Values from experiment

## Ba (Im-3m)
Measured results
bulk modulus: 9.4 GPa

## SiO2 (P42/mnm, rutile type)
Measured results
bulk modulus: 313 GPa